r²SCAN gives ThEuF₆ (Cmme, orthorhombic) a volume of 16.3 Å³ per atom.
HSEsol predicts that SnPb₃Te₄ (Pm3̄m, cubic) has a volume of 32.8 Å³ per atom.
rMS-RPBEl gives MgTa2O6 (P42/mnm) (-1.6% uniaxial strain along [110]) a volume of 11.6 Å³ per atom. Measurements on unstrained MgTa2O6 (P42/mnm) find a volume of 11.38 Å³/atom (diffraction).
PET-OMat-S (machine-learned potential) predicts that LaSe₂ (C2/m, monoclinic) has a volume of 29.9 Å³ per atom.
r²SCAN predicts that M'-LuTaO4 (P2/c) has a volume of 11.9 Å³ per atom. In experiments on it, the volume is 11.92 Å³/atom (diffraction).
r²SCAN predicts that BiLa₄Se₃ (Pmmm, orthorhombic) has a volume of 30.6 Å³ per atom.
r²SCAN predicts that SrSi₈ (R3̄m, rhombohedral) has a volume of 21.6 Å³ per atom.
r²SCAN gives HgF2 (Cmce) a volume of 15.3 Å³ per atom. Experiment gives HgF2 (Fm-3m) a volume of 14.17 Å³/atom (diffraction).
r²SCAN gives Pd₄YP₂ (Cmmm, orthorhombic) a volume of 16.0 Å³ per atom.
r²SCAN gives Ta₂Se₃ (P2₁/m, monoclinic) a volume of 20.4 Å³ per atom.
r²SCAN+D3(BJ) predicts that PbSnO₂ (Pmm2, orthorhombic) ((3+3) SL) has a volume of 18.7 Å³ per atom.
PBEsol gives In₃CdNa₂Ba₆ (Immm, orthorhombic) a volume of 38.1 Å³ per atom.
r²SCAN0 gives Al₇BeEr₈O₂₄ (P1, triclinic) a volume of 9.9 Å³ per atom.
r²SCAN gives Mo₂InRbO₈ (Pnma, orthorhombic) a volume of 16.7 Å³ per atom. Experiment gives Mo2InRbO8 (Pnma) a volume of 16.38 Å³/atom (diffraction).
r²SCAN gives CaTiB₂O₆ (R3̄, rhombohedral) a volume of 10.4 Å³ per atom.
HSE06 predicts that In₄TlI₅ (Immm, orthorhombic) has a volume of 43.8 Å³ per atom.